Ti₂Ta₄V (P1̄, triclinic) was studied in r²SCAN, where its plasma frequency equals 3.24 eV, its rms Fermi velocity equals 2.49 ×10⁵ m/s, its resistivity times mean free path equals 12.8 ×10⁻¹⁶ Ω m², its lowest plasma frequency equals 2.99 eV, its highest plasma frequency equals 3.41 eV and its resistivity times mean free path along best axis equals 11.7 ×10⁻¹⁶ Ω m².
Within LDA, the Cd_Tl defect in Tl₂ZrF₆ (P3̄m1, trigonal) (site fraction 1/6) is found to have a net spin moment of the cell of 0.999 μB and a largest spin moment on one atom of 0.277 μB.
Within r2SCAN+rVV10, CsAlCl4 (Pnma) is found to have a shear modulus of 5.0 GPa, a Young's modulus of 13.3 GPa, a Poisson ratio of 0.34, a density of 2.69 g/cm³, a hydrostatic bulk modulus of 13.4 GPa and a universal anisotropy index of 0.95.
Within HSE06 with r2SCAN's spin-orbit shift, monolayer HfSe₃ stacked on monolayer MoO₃ (remark: unreliable, as it has next to no gap) is found to have a calculated lower sheet's gap of 3.04 eV and a calculated upper sheet's gap of 1.05 eV.
Mg₁₄ZrMn (Amm2, orthorhombic) was studied in r²SCAN, where its states at the Fermi level equals 0.40 per eV per atom.
In experiments on Ag3P11 (Cm), the volume is 20.31 Å³/atom (diffraction). Within r²SCAN, Ag₃P₁₁ (Cm, monoclinic) is found to have a volume of 20.4 Å³ per atom.
amorphous Si38B34Al28 oxide was studied in r2SCAN+rVV10 (remark: a learned potential made the glass; the cells have voids), where its electronic dielectric constant equals 2.21 and its static dielectric constant equals 4.25.
V₅W₂Cr (I4/mmm, tetragonal) was studied in r²SCAN, where its density of states within about 0.2 eV of the Fermi level equals 1.098 states/eV per atom.
The (001) facet of Cs₂GaH₃P₄O₁₄ (P2₁/c, monoclinic) (O termination above H, from the bulk band edges) was studied in r²SCAN, where its surface electron affinity equals 0.14 eV.
La₂RhAgC (P4/mmm, tetragonal) was studied in r²SCAN, where its formation energy equals -0.42 eV per atom.
Cs2Sc2TeSe3 (P3m1) was studied in r2SCAN+rVV10 shifted to the HSE06 gap, where its calculated onset above band gap equals 0.96 eV, its onset of direct absorption at 10 per μm equals 2.59 eV, its direct absorption at 589 nm equals 0.0076 per μm and its efficiency of an ideal solar cell 0.5 μm thick by direct absorption equals 8.5 %.
Within HSE06, CdSnP₁₄ (Pnma, orthorhombic) is found to have a calculated band gap of 2.02 eV.
Within r2SCAN+rVV10 with HSE06 band edges, the O_Cl defect in NbSe₂Cl₂ (P1̄, triclinic) (2i site at (0.16, 0.99, 0.78)) is found to have a transition level above valence band (0/-1) of 1.30 eV and a transition level below conduction band (0/-1) of 0.58 eV.
Within r²SCAN, BaV10S16 (P-1) is found to have an elastic constant (C11) of 126 GPa, an elastic constant (C12) of 29.0 GPa, an elastic constant (C13) of 38.5 GPa, an elastic constant (C22) of 112 GPa, an elastic constant (C23) of 40.4 GPa and an elastic constant (C33) of 113 GPa.
As measured, Dy2Ti2O7 (Fd-3m) has an electronic permittivity of 5 (parameter of oscillator fit to infrared reflectivity). pyrochlore dysprosium titanate was studied in r2SCAN shifted to the HSE06 gap (remark: 4f levels left out), where its refractive index at long wavelengths equals 2.19, its electronic permittivity equals 4.79, its refractive index at 589 nm equals 2.25, its Abbe number equals 24, its onset of direct absorption at 1 per μm equals 4.50 eV and its calculated onset above band gap equals 0.02 eV.
Within r²SCAN, Sc₃Np(BO₃)₄ (C2, monoclinic) is found to have a hole mass (at 2° from c) of 13 m_e.
Within r2SCAN+U, CuCoAlO₄ (P4₁22, tetragonal) (calculated at 300 K) is found to have a cubic forces at classical thermal displacements percent of harmonic of 15, a four phonon percent of heat carrying phonons scattering of 2 and a tunnelling percent of conductivity of 2.
Within PBEsol+DMFT, Ti₂MnSe₄S₂ (C2/m, monoclinic) is found to have a largest lasting moment of a d shell in the paramagnet of 3.019 μB and a largest instantaneous moment of a d shell of 3.274 μB.
tetragonal ZnSnAs₂(100) on a tetragonal CdSnP₂(100) substrate, lattice match 2 was studied in HSE06 (remark: not checked against measurements), where its valence offset (film less substrate) equals 0.45 eV and its conduction offset (film less substrate) equals -0.10 eV.
Within PBEsol, K₂PdO₂ (Immm, orthorhombic) is found to have a lowest optical phonon at the zone centre (negative if imaginary) of 99.06 cm⁻¹.
Within HSE06, Rb2GeBr6 (Fm-3m) is found to have a calculated band gap of 1.60 eV.
The Nᵢ defect in non-crystalline O₀.₆La₀.₂Al₀.₂ (site-averaged) was studied in HSE06 (remark: this method failed its lab check; a learned potential made the glass), where its transition level above valence band (-2/-3) equals 2.83 eV, its transition level below conduction band (-2/-3) equals 2.44 eV, its transition level above valence band (+1/-1) equals 2.45 eV, its transition level below conduction band (+1/-1) equals 2.81 eV, its transition level above valence band (-1/-3) equals 3.14 eV and its transition level below conduction band (-1/-3) equals 2.13 eV.
Within r²SCAN, Ir₂InSi (P2/m, monoclinic) is found to have a field gradient Vzz (In) of -19.8 ×10²¹ V/m², a field gradient's asymmetry (In) of 0.93, a quadrupole coupling size (In) of 369 MHz, a highest NQR line (In) of 57.0 MHz and a field gradient Vzz (Si) of -1.59 ×10²¹ V/m².
Within r2SCAN+rVV10, tetragonal TiAlN₂(110) [rock salt (100)] deposited on hexagonal Ru(101̄0) is found to have a work of separation of 2.86 J/m², a shortest distance across of 2.31 Å and a contact potential of -2.37 eV.